Calculated properties

LaPtGe [P-6m2]; DFT-r2SCAN; energy above the convex hull 27 meV/atom; crystal binding energy relative to isolated atoms 5.68 eV/atom; DOS at EF 0.69 per eV per atom; bare Sommerfeld coefficient 4.89 mJ/(mol K²); crystal density 9.80 g cm⁻³; DFT+SOC formation energy -1.168 eV/atom; vs lab value: LaPtGe (I41md): Sommerfeld coefficient 7.11 mJ/(mol K²) (from 3.2 to 7.7 K, by heat capacity, on a polycrystal)
Zn5Ir2La5 [C2/m]; DFT-r2SCAN; energy above the convex hull 61 meV/atom; crystal binding energy relative to isolated atoms 3.92 eV/atom; DOS at EF 0.88 per eV per atom; bare Sommerfeld coefficient 24.8 mJ/(mol K²); crystal density 7.81 g cm⁻³; DFT+SOC formation energy -0.479 eV/atom
LaNiO3 [Imma], +0.75% shear strain between [010] and [001]; PBEsol+DMFT; γ 8.800 mJ/(mol K²); vs lab value: LaNiO3 (R-3c): Sommerfeld coefficient 11.7 mJ/(mol K²) (on a single crystal)
Sc2La2O [P4/mmm]; DFT-r2SCAN; energy above the convex hull 3 meV/atom; crystal binding energy relative to isolated atoms 5.03 eV/atom; DOS at EF 0.65 per eV per atom; bare Sommerfeld coefficient 7.60 mJ/(mol K²); crystal density 5.27 g cm⁻³
BiSr3NaO6 [R-3c]; DFT-r2SCAN; heat capacity at constant volume (50 K) 48 J/(mol K); heat capacity at constant volume (100 K) 122 J/(mol K); heat capacity at constant volume (200 K) 201 J/(mol K); heat capacity at constant volume (298 K) 234 J/(mol K); heat capacity at constant volume (600 K) 263 J/(mol K); heat capacity at constant volume (1000 K) 271 J/(mol K)
2H-carborundum (SiC) [P63mc], wurtzite input cell; DFT-PBEsol; entropy at 298.15 K 17.292 J/(mol K); vs lab value: SiC (α, P63mc): standard entropy 16.46 J/(mol K)
AlAg2SrS4 [I222]; DFT-r2SCAN; energy above the convex hull 17 meV/atom; crystal binding energy relative to isolated atoms 3.95 eV/atom; DOS at EF 0.37 per eV per atom; bare Sommerfeld coefficient 6.88 mJ/(mol K²); crystal density 4.39 g cm⁻³
Pu2K2F7 [Cmmm]; DFT-r2SCAN; energy above the convex hull 56 meV/atom; crystal binding energy relative to isolated atoms 4.88 eV/atom; DOS at EF 0.55 per eV per atom; bare Sommerfeld coefficient 14.3 mJ/(mol K²); crystal density 5.61 g cm⁻³; DFT+SOC formation energy -3.537 eV/atom
RuCo3Y3 [Cmcm]; DFT-r2SCAN; energy above the convex hull 63 meV/atom; crystal binding energy relative to isolated atoms 4.85 eV/atom; DOS at EF 0.62 per eV per atom; bare Sommerfeld coefficient 10.22 mJ/(mol K²); crystal density 6.78 g cm⁻³
NaGaGeTe3 [Cmcm]; r²SCAN+rVV10; energy above the convex hull 60 meV/atom; crystal binding energy relative to isolated atoms 3.07 eV/atom; DOS at EF 0.03 per eV per atom; bare Sommerfeld coefficient 0.42 mJ/(mol K²); crystal density 5.27 g cm⁻³; DFT+SOC formation energy -0.439 eV/atom
Ge2Se3 [R-3m]; r²SCAN+rVV10; energy above the convex hull 75 meV/atom; crystal binding energy relative to isolated atoms 3.45 eV/atom; DOS at EF 0.44 per eV per atom; bare Sommerfeld coefficient 5.20 mJ/(mol K²); crystal density 5.74 g cm⁻³
MgCaSrAsP [Cmc21]; r²SCAN+rVV10; vib. entropy (50 K) 14.5 J/(mol K); vib. entropy (100 K) 50.5 J/(mol K); vib. entropy (200 K) 114.5 J/(mol K); vib. entropy (298 K) 159.0 J/(mol K); vib. entropy (600 K) 243.0 J/(mol K); vib. entropy (1000 K) 306.0 J/(mol K)